DFT results

r²SCAN+rVV10 predicts that KNaIn2Cl8 (space group I-4) has a mean electron mass of 0.55 electron masses.
SevenNet-l3i5+D3(BJ) (machine-learned potential) predicts that TiS2O6 (space group P-3m1) has a volume of 13.9 Å³ per atom.
r²SCAN+rVV10 gives CsRbPbSn (space group C2/c) an energy of formation of -0.37 eV per atom.
r²SCAN predicts that NdBi2O4Cl (space group P4/mmm) (300 K) has a frequency below which heat is carried in 100 nm grains (50%) of 71 cm-1 and a frequency below which heat is carried in 100 nm grains (90%) of 321 cm-1.
PBEsol+SOC predicts that LaCePt2In6 (space group Amm2) has a computed band gap of 0.00 eV.
derived from AMSET without the carriers' screening of phonons (r²SCAN's bands fitted to HSE06's, with spin-orbit coupling), and from the phonons' Boltzmann equation (r²SCAN+rVV10) predicts that Bi4Se3S3 (space group Pmc21) has a peak figure of merit with electrons at 300 K for the calculated lattice of 0.12.
PBEsol predicts that CuAu-ordered InGaP2 (space group P-4m2) has a mean electron mass of 0.08 electron masses. In experiments on InGaP2 (alloy, F-43m), the electron mass is 0.092 m_e (film, optically detected cyclotron resonance).
r²SCAN predicts that AgZn2 (space group Cm) has a volume of 15.2 Å³ per atom.
r²SCAN+rVV10 gives BiIn2AlS6 (space group C2/c) a volume of 25.0 Å³ per atom.
PBEsol+U predicts that RbCd2BO3Br2 (space group R32) has a computed band gap of 2.48 eV.
r²SCAN predicts that Lu3Th (space group P63/mmc) has a bulk modulus of 47 GPa.
r²SCAN+rVV10 gives C2/m NbSb2(20-1) on R3m InGaZnO4(11-20) (remark: this method failed a lab check: work of separation) a work of separation of 0.58 J/m².
r²SCAN gives Zr5TiRh6 (space group C2/m) a states at the Fermi level per eV per atom of its element (Zr 4d) of 0.44, a states at the Fermi level per eV per atom of its element (Ti 3d) of 0.47 and a states at the Fermi level per eV per atom of its element (Rh 4d) of 0.19.
r²SCAN predicts that AgCuZnSiS4 (space group I-4) has an energy of formation of -0.62 eV per atom.
r²SCAN with HSE06 band edges predicts that the point defect v_Y in YAlTeO6 (space group P-31c) has a unpaired electrons (charge -2) of 1 and a unpaired electrons (charge -3) of 0.00.
r²SCAN+U predicts that Bi3MoO7 (space group C2) has a volume of 14.8 Å³ per atom.
r²SCAN + spin-orbit coupling gives CB electrons in K3(B12H12)I (space group R-3m) a Seebeck coefficient at 300 K (doping 1e+18 per cm³) of -386 μV/K, a Seebeck coefficient at 300 K (doping 1e+19 per cm³) of -197 μV/K and a Seebeck coefficient at 300 K (doping 1e+20 per cm³) of -61 μV/K.
HSE06 predicts that CaF2 (space group Fm-3m) has a computed band gap of 9.53 eV. Experiment gives it a band gap of 11.92 eV.
r²SCAN gives Ba2CaZn3Ge4 (space group P-4m2) a mean interband ε2 from 800 to 2500 nm of 18.
r²SCAN shifted to the HSE06 gap gives Na2PbF6 (space group P-31m) a refractive index at long wavelengths of 1.47, an electronic permittivity of 2.16, a refractive index at 589 nm of 1.48, a birefringence at long wavelengths of 0.008, a birefringence at 589 nm of 0.008 and a Abbe number of 48.
r²SCAN+U gives PdCrF6 (space group R-3) a net moment of 0.00 μB per atom.
PBEsol predicts that MgZn2O3 (space group P3m1) (remark: without LO-TO splitting) has a top optical phonon of 582 cm⁻¹.
HSE06 gives CB electrons in LiHoO2 (space group P21/c) a Seebeck coefficient at 600 K (doping 1e+18 per cm³) of -484 μV/K, a Seebeck coefficient at 600 K (doping 1e+19 per cm³) of -289 μV/K and a Seebeck coefficient at 600 K (doping 1e+20 per cm³) of -118 μV/K.
r²SCAN+rVV10 gives Hg5Cd5Te2S8 (space group P21) a volume of 26.9 Å³ per atom.
r²SCAN predicts that IrCu2Zn8 (space group Immm) has an absorption of a small sphere in water (400 to 700 nm) of 16 μm²/μm³ and an absorption of a small sphere in water (700 to 1350 nm) of 3.5 μm²/μm³.
r²SCAN predicts that Zr13Co2 (space group P-1) has an elastic constant (C24) of 1.1 GPa, an elastic constant (C25) of 5.2 GPa, an elastic constant (C26) of 6.6 GPa, an elastic constant (C34) of 2.6 GPa, an elastic constant (C35) of 8.8 GPa and an elastic constant (C36) of -7.9 GPa.
r²SCAN+rVV10 gives KTl2InBr4 (space group P2/m) an energy above hull of 36 meV/atom, a cohesive energy of 2.90 eV/atom, a density of 5.15 g/cm³ and a formation energy with spin-orbit coupling of -1.076 eV/atom.
r²SCAN+rVV10 gives Ag2(SH)Cl (space group P4mm) a volume of 18.1 Å³ per atom.
r²SCAN gives Hf3Zr (space group Imm2) a states at Fermi level with spin-orbit coupling of 0.67 per eV per atom and a cohesive energy with spin-orbit coupling of 5.91 eV/atom.
r²SCAN gives Y3Ni4Ga4 (space group I-43m) a magnetisation of 0.095 T and a spin polarisation at Fermi level of 43 %.
r²SCAN predicts that V5Cr4Ir (space group P4/mmm) has a mean interband ε2 from 800 to 2500 nm of 36.
r²SCAN predicts that Rb2Ni3S4 (space group Fmmm) has a bulk modulus of 29 GPa.